Computed values

Fe4Ge3 in R-3m | DFT (r2SCAN) | volume: 13.8 Å³/atom
PdPt4 in C2/m | SevenNet-l3i5 (machine-learned potential) | volume: 15.6 Å³/atom
LiTlCo2F8 in Cmmm | r2SCAN+U | volume: 12.4 Å³/atom
Tl4Nb2S11 in P-1 | OFR2 | volume: 25.5 Å³/atom; vs measured: volume = 25.44 Å³/atom (diffraction)
Zr5Ga in P-62m | DFT (r2SCAN) | volume: 21.9 Å³/atom
rhombohedral perovskite potassium niobate | TM | volume: 13.1 Å³/atom; vs measured: KNbO3 (P4mm): volume = 12.98 Å³/atom (diffraction)
C2ZnN2Se2 in C2/m, at 0.5 GPa | vdW-DF3-opt2 | volume: 18.1 Å³/atom
anti-Ruddlesden-Popper Ba4Sb2O in I4/mmm | r2SCAN+rVV10 | volume: 35.9 Å³/atom; vs measured: volume = 33.55 Å³/atom (diffraction)
BaPtAl6 in P4/mmm | DFT (r2SCAN) | volume: 20.7 Å³/atom
Rb2TlInBr4 in P2/m | r2SCAN+rVV10 | volume: 38.0 Å³/atom
CdSnTe2 in P4/mmm | DFT-LDA | volume: 28.5 Å³/atom
Ba2MoWO8 in I-4 | DFT (r2SCAN) | volume: 16.8 Å³/atom
Sc2Pt12Ge7 in P-6 | DFT (r2SCAN) | volume: 16.4 Å³/atom
Li2Sr2HfSe5 in C2/m | DFT (r2SCAN) | volume: 24.5 Å³/atom
InGaSeTe in P3m1, -0.5% biaxial strain in the (0001) plane | rVV10 | volume: 31.1 Å³/atom
Ca2NbPt3Si4 in P-4m2 | DFT (r2SCAN) | volume: 17.9 Å³/atom